Computed values

Na2UO4 (space group Cmmm)
functional: r²SCAN
hole effective mass along [001]: 3.6 m₀
effective mass of holes in the b direction: 4.9 m₀
hole effective mass along [100]: 13 m₀

Tl2Y2TiS6 (space group C2/m)
functional: r²SCAN+rVV10
hole effective mass at 2° from the normal to the ab plane: 0.22 m₀
effective mass of holes in the b direction: 0.71 m₀
valence-band hole effective mass at an angle of 2° to a: 1.4 m₀

C15H14N4O4 (space group P-1)
functional: r²SCAN+rVV10
hole effective mass at 3° from the b axis: 2.1 m₀
hole effective mass at 14 degrees from the crystallographic c direction: 6.0 m₀

C17H17N3 (space group P-1)
functional: r²SCAN+rVV10
hole effective mass at 4° from the b axis: 33 m₀

NaIrAsO6 (space group P-31c)
functional: r²SCAN
in-plane (ab) hole effective mass: 3.7 m₀

Ba3S4I2 (space group C2/c)
functional: r²SCAN+rVV10
m_h at 18° to the (100) plane normal: 0.87 m₀
hole effective mass at 18 degrees from the crystallographic c direction: 9.3 m₀
effective mass of holes in the b direction: 11 m₀

thortveitite-type Cr2P2O7
functional: r²SCAN+U
hole eff. mass (3° from [10−1]): 1.7 m₀
effective mass of holes in the b direction: 8.8 m₀
hole effective mass at 24° from the normal to the ab plane: 21 m₀

KNaLiBr3 (space group P21/m)
functional: r²SCAN+rVV10
hole eff. mass (4° from [101]): 2.0 m₀
effective mass of holes in the b direction: 3.4 m₀
hole eff. mass (2° from [10−1]): 27 m₀

LiYMo3O8 (space group P3m1)
functional: r²SCAN+U
in-plane (ab) hole effective mass: 4.4 m₀
hole effective mass along [001]: 17 m₀

C12H10Cd2N16 (space group P-1)
functional: r²SCAN+rVV10
valence-band hole effective mass at an angle of 23° to a: 3.1 m₀
hole eff. mass (11° from [10−1]): 7.2 m₀
hole effective mass at 3° from the normal to the ac plane: 40 m₀

SrAl2P2 (space group P63/mmc)
functional: r²SCAN
in-plane (ab) hole effective mass: 0.59 m₀
hole effective mass along [001]: 0.11 m₀

Cs2TlVSe4 (space group I-42m)
functional: r²SCAN+rVV10
in-plane (ab) hole effective mass: 9.0 m₀
hole effective mass along [001]: 0.62 m₀

Rb2C6O4Br2·2H2O (space group P21/c)
functional: r²SCAN+rVV10
effective mass of holes in the b direction: 1.4 m₀
hole effective mass along [100]: 12 m₀

GaSe (space group P-6m2)
functional: r²SCAN+rVV10
in-plane (ab) hole effective mass: 1.6 m₀
hole effective mass along [001]: 0.15 m₀
experiment: hole mass 1.1 m_e (epsilon (AB stacking), in the basal plane, 85 K, ARPES)

UB2O6 (space group C2/c)
functional: r²SCAN+rVV10
effective mass of holes in the b direction: 4.1 m₀
hole effective mass along [001]: 4.5 m₀
m_h* normal to the bc plane: 25 m₀

Sr2Pb2SmCu3O8 (space group P4/mmm)
functional: r²SCAN
in-plane (ab) hole effective mass: 0.40 m₀

Hg2RuBr8 (space group P-1)
functional: r²SCAN+rVV10
hole eff. mass (18° from [1−1−1]): 11 m₀
hole effective mass at 15 degrees from the crystallographic c direction: 15 m₀
hole eff. mass (26° from [110]): 27 m₀

LiEu(SO4)2 (space group P-4n2)
functional: r²SCAN
in-plane (ab) hole effective mass: 37 m₀
hole effective mass along [001]: 15 m₀

RbGdF4 (space group P4/mmm)
functional: r²SCAN
in-plane (ab) hole effective mass: 1.9 m₀

Cu2NiSnSe4 (space group P1)
functional: r²SCAN
hole eff. mass (9° from [110]): 0.80 m₀
hole effective mass at 15° from the normal to the ab plane: 2.5 m₀
hole eff. mass (17° from [1−10]): 2.9 m₀

PaI2Br (space group Imm2)
functional: r²SCAN+rVV10
effective mass of holes in the b direction: 18 m₀
hole effective mass along [100]: 38 m₀

Au3SbS3 (space group R3c)
functional: r²SCAN
in-plane (ab) hole effective mass: 0.84 m₀
hole effective mass along [001]: 0.75 m₀

C16H18O6 (space group P-1)
functional: r²SCAN+rVV10
hole effective mass along [100]: 1.6 m₀

Li2AgHgF8 (space group P-1)
functional: r²SCAN
hole effective mass along [1−10]: 0.93 m₀
hole effective mass at 3 degrees from the crystallographic c direction: 9.9 m₀